Simulation summary

Compound, Space group, System, Theory, Remark, Volume [Å³/atom], expt.
In2Pt2Ba, C2/c, -, r²SCAN, -, 25.8, -
Hg7S5SeTe, R3m, -, GGA-PBEsol, -, 27.2, -
Mg4La3Sr, Cmmm, -, PET-OMat-S (machine-learned potential), -, 32.4, -
Zn5CdS2Se4, P1, -, r²SCAN, -, 22.6, -
Li2TaNbSe6, R3, -, SCAN+rVV10, doubtful: the cell isn't fully relaxed, 21.9, -
PdO2F, C2221, -, HSE, -, 11.9, -
Bi2CdO, P2/m, -, r²SCAN, -, 24.4, -
Sn2GaKF8, P-1, -, r²SCAN, -, 17.2, -
Ir2PtNa2Se6, C2/m, -, r²SCAN, -, 22.5, -
SnZnZr6, Pm-3, -, HSE, -, 21.6, -
TaHf3N, Pm-3m, -, r²SCAN, -, 17.5, -
Tl2PuO2Cl4, C2/m, -, r²SCAN+rVV10, -, 24.6, -
Mo2TaO8, Cm, -, r²SCAN+U, -, 16.1, -
MgCaP2Se6, R3, -, MACE-MPA-0+D3(BJ) (machine-learned potential), -, 24.6, -
rutile NiF2, P42/mnm, -, r²SCAN+U, -, 11.1, volume = 11.11 Å³/atom (diffraction)
In2Cu2TeS3, C2, -, r²SCAN, -, 23.2, -
AlInS2, I4/mcm, -, GGA-PBEsol, -, 22.1, -
PdRh2Mg6, P-3m1, -, r²SCAN, -, 16.7, -
B4PAsSb2, R3m, +1% uniaxial strain along [11-20], r²SCAN, -, 15.5, -
TeSe3O, P1, -2% biaxial strain in the (010) plane, GGA-PBEsol, -, 23.4, -
CeCuAl, P-62m, -, r²SCAN, -, 20.1, -
La2Li3AlGa4, P-4m2, -, r²SCAN, -, 20.2, -
V3Pd2, I4/mmm, -, GGA-PBEsol, -, 13.6, -
Ti2NbAl9, C2/m, +2% biaxial strain in the (001) plane, PET-MAD-S 1.6 (machine-learned potential), -, 16.1, -